Calculated properties

Task: estimate the r²SCAN + SOC result for NiRhPd2 (Cm, No. 8).
Answer: spin magnetisation 0.56 T

Task: estimate the GGA-PBEsol result for Ag3AlIn2Te6 (C2, No. 5).
Answer: lowest optical phonon at the zone centre (negative if imaginary) 31.10 cm⁻¹

Task: estimate the r²SCAN+U result for Rb3CrF6 (Fm-3m, No. 225).
Answer: Curie Weiss temperature -0.88 K

Task: estimate the r²SCAN+rVV10 result for K3Ba2PaS6 (C2/m, No. 12).
Answer: volume 30.1 Å³ per atom

Q: What does r²SCAN give for CrMoSi4C6 (P3m1, No. 156)?
A: The lowest optical phonon at the zone centre (negative if imaginary) is 86.19 cm⁻¹.

Task: estimate the r²SCAN result for Yb2MgMnCo4Ni (Imma).
Answer: formation energy -0.08 eV per atom

Task: estimate the CHGNet 0.3.0 (machine-learned potential) result for Pt4AlGa3Ge4 (P-43m, No. 215) (uniaxially strained by +2% along [001]).
Answer: lowest optical phonon at the zone centre (negative if imaginary) -48.03 cm⁻¹

Task: estimate the r²SCAN+rVV10 result for C4H10K2O12P4Zn2 (P-1, No. 2).
Answer: volume 10.9 Å³ per atom
In experiments on it, the volume is 11.18 Å³/atom (293 K, diffraction).

Q: What does GGA-PBEsol give for Ca2YAgSe4 (P2/m, No. 10)?
A: The lattice constant a is 7.067 Å, the lattice constant b is 4.112 Å and the lattice constant c is 7.072 Å.

Task: estimate the r²SCAN+D3(BJ) result for ScPS4 (P-1, No. 2).
Answer: volume 21.8 Å³ per atom

Q: What does r²SCAN with HSE06 band edges give for V_Cu in Cu3GaAl2Se6 (C2, No. 5) (2b site (0, 0.25, 0.5), under growth conditions most favorable to the defect)?
A: The formation energy with Fermi level at valence band top (charge 0) is 0.48 eV and the formation energy with Fermi level at valence band top (charge -1) is 0.56 eV.

Task: estimate the r²SCAN result for Zr2NiPt (P21/m, No. 11).
Answer: interband ε2 (3 eV) 15 and interband ε2 (5 eV) 11

Task: estimate the PET-MAD-S 1.6 (machine-learned potential) result for AgAuCuNbTe4 (P222, No. 16).
Answer: shear modulus (Hill average) 14.52 GPa, Young's modulus (Hill average) 36.93 GPa, Poisson's ratio (Hill average) 0.271, longitudinal speed of sound in a polycrystal 2.625 km/s, transverse speed of sound in a polycrystal 1.470 km/s and elastic Debye temperature 156.8 K

Q: What does r²SCAN+U give for Mn4SnH2Si4B2O18 (P-1)?
A: The nearest neighbours (H–O) is 0.98 Å, the nearest neighbours (B–O) is 1.45 Å, the nearest neighbours (Si–O) is 1.60 Å, the nearest neighbours (Sn–O) is 2.05 Å and the nearest neighbours (Mn–O) is 2.11 Å.

Task: estimate the r²SCAN result for Sc7Mg2 (P-31m, No. 162).
Answer: absorption of a small sphere in water (400 to 700 nm) 23 μm²/μm³ and absorption of a small sphere in water (700 to 1350 nm) 5.7 μm²/μm³

Q: What does HSE give for the BaPr2MnS5(101) surface (I4/mcm, No. 140) (top layer half a layer of S, then S and Pr, from the bulk band edges) (remark: 4f levels left out)?
A: The surface ionization energy is 6.00 eV.

Q: What does GGA-PBEsol give for YRuGa5 (P4/mmm, No. 123)?
A: The lowest optical phonon at the zone centre (negative if imaginary) is 84.14 cm⁻¹, the resistivity from phonons at 300 K (in the basal plane) is 17.78 μΩ cm, the resistivity from phonons at 300 K (along c) is 20.11 μΩ cm, the electron-phonon coupling constant λ is 0.395 and the electrons' mean free path at 300 K is 8.047 nm.

Q: What does r²SCAN+rVV10 with HSE06 band edges give for V_Se in Mg2Ga2SeS4 (P-3m1, No. 164) (remark: further charges may be stable)?
A: The transition level above valence band (+2/+1) is 1.20 eV, the transition level below conduction band (+2/+1) is 0.14 eV, the transition level above valence band (+1/0) is 1.31 eV and the transition level below conduction band (+1/0) is 0.03 eV.

Q: What does HISS+SOC give for Ti2VMoN2 (Imm2, No. 44) (uniaxially strained by -1% along [001])?
A: The density of states within about 0.2 eV of the Fermi level is 0.379 states/eV per atom.

Q: What does r²SCAN+U+rVV10 give for Cu2CrCl6 (P-1)?
A: The magnetic moment is 0.00 μB per atom.

Q: What does r²SCAN with HSE06 band edges give for H_i in CsRb2CdH5 (I4/mcm, No. 140) (atomic chemical potentials pinned by the products of host decomposition)?
A: The formation energy with Fermi level at valence band top (charge +1) is -1.18 eV, the formation energy with Fermi level at valence band top (charge 0) is 1.70 eV and the formation energy with Fermi level at valence band top (charge -1) is 3.96 eV.

Q: What does r²SCAN give for Pd7SnAs2Te2 (I4/mmm, No. 139)?
A: The formation energy is -0.41 eV per atom.

Q: What does r²SCAN+rVV10 give for CsRbAg2BrCl3 (Cm, No. 8)?
A: The calculated smallest direct gap is 2.700 eV.

Q: What does r²SCAN give for Mg2NiH4 (C2/c)?
A: The formation energy is -0.30 eV per atom.